Calculated properties

* α-In₂Se₃ monolayer (tetrahedral In down)/Fe (100): r2SCAN+rVV10 with HSE06 band edges (remark: the sheet didn't stay whole; this method failed a lab check: a barrier's change between two contacts, against spectra) n-type Schottky barrier height 0.481 eV, p-type Schottky barrier height 1.06 eV
* FeAsO₄ in I4₁md: r2SCAN+U net magnetization 0.00 μB per atom
* intermetallic Pd₈Ga₂Sn in Immm: r2SCAN meta-GGA tin 5s occupation number per atom 1.3, E_F-referenced center of mass of the occupied Sn 5s partial DOS -8.19 eV, tin 5p occupation number per atom 2.4, E_F-referenced center of mass of the occupied Sn 5p partial DOS -4.27 eV
* CaSi on Si (110), with Ge segregation: r2SCAN meta-GGA interfacial energy per unit area (γ_int) 0.52 J/m²
* SrSnP₂O₈ in C2/c, Sb_Sn defect: HSE06 hybrid DFT (1+/1-) transition level above the valence band 3.56 eV, (1+/1-) transition level below the conduction band 2.27 eV
* Rb3GeCl7 in P4/mbm: HSE06 hybrid DFT calculated bandgap energy 3.49 eV
* strontium iridium gallium silicide SrIr₂GaSi in P4/nmm, (001) surface, outermost layer Si, subsurface 2 Ir and, on the other side, outermost layer Sr, subsurface Ir: r2SCAN meta-GGA average surface formation energy 1.35 J/m², average of the principal surface stresses (mean of both faces, tension positive) 1.5 N/m
* Ca₂YW₂O₁₂As in I4₁/a: r2SCAN meta-GGA max. polar LO freq. 938 1/cm
* indium uranium molybdenum oxide In₂UMoO₈ in Cmmm: r2SCAN+U shifted to the HSE06 gap a-axis refractive index at 589 nm 2.41, refractive index for 589 nm light polarised parallel to the b-axis 2.08, n (E ∥ c, λ = 589 nm) 2.47
* IrBO₃ in R3̄c: RPA@r2SCAN (remark: doubtful: it includes the strain energy of another functional's geometry) E_f -1.58 eV/atom
* pyrophanite (TiMnO₃): r2SCAN+U bulk elastic modulus 176 GPa; vs measured: bulk modulus 170 GPa
* clinopyroxene MgGeO3 in C2/c, Ge vacancy: r2SCAN with HSE06 band edges (remark: further charges may be stable) (1-/3-) transition level above the valence band 3.16 eV, (1-/3-) transition level below the conduction band 1.43 eV, (3-/4-) transition level above the valence band 3.78 eV, (3-/4-) transition level below the conduction band 0.81 eV
* AlB2-type Ga₂Ca: r2SCAN meta-GGA reflectance trough wavelength 450 nm, dip reflectance 32 %
* CuF in P3121: r2SCAN meta-GGA volume 12.2 A^3/atom
* indium tin oxide In₁₅SnO₂₄ in R3̄, (0001) surface: r2SCAN meta-GGA surface energy σ 0.92 J/m²
* V6Mo in C2/m: r2SCAN meta-GGA E_f -0.05 eV/atom
* intermetallic Ta₆Rh₅Pd in Immm: r2SCAN meta-GGA electric field gradient (EFG) V_zz at palladium nuclei 1.31 ×10²¹ V/m², palladium electric field gradient (EFG) asymmetry parameter 0.38, magnitude of the Pd quadrupole coupling constant 21.0 MHz, highest ν_NQR(Pd) 6.13 MHz
* Ba₆SbP₂I₃ in C2/m: r2SCAN+rVV10 mean Bader atomic volume of barium 30.6 Å3, mean Bader atomic volume of antimony 57.6 Å3, mean Bader atomic volume of phosphorus 45.2 Å3, mean Bader atomic volume of iodine 56.1 Å3
* manganese hafnium chloride MnHfCl₆ in R3̄: r2SCAN+U+rVV10 volume 23.7 A^3/atom
* film of monoclinic Ni₃Sn₄ (100) on orthorhombic ZnSiN₂ (120): r2SCAN+rVV10 minimum distance across the interface d_min 1.84 Å
* CaPdAu11 in C2/m: r2SCAN meta-GGA maximum ρλ over the transport axes 23.1 ×10⁻¹⁶ Ω m²
* In₅CN₄ in I4/m, biaxially strained by +2.25% in the (110) plane: DFT (PBEsol) mean density of states in a window of roughly ±0.2 eV centred on E_F 0.462 states/eV per atom, strain energy per atom 10.94 meV/atom, average in-plane stress (tensile positive) 6.129 GPa
* Sc6Cu2Ga in Immm: r2SCAN meta-GGA ω_p 1.41 eV, rms electron group velocity at E_F 1.33 ×10⁵ m/s, electrical resistivity times electron MFP 37.5 ×10⁻¹⁶ Ω m², minimum unscreened plasma frequency 1.37 eV, largest principal plasma frequency 1.43 eV, product of bulk resistivity and mean free path (ρ_0λ) along the optimal axis 36.9 ×10⁻¹⁶ Ω m²
* manganese aluminum chromium selenide MnAlCr₂Se₆ in R3: r2SCAN meta-GGA volume 20.5 A^3/atom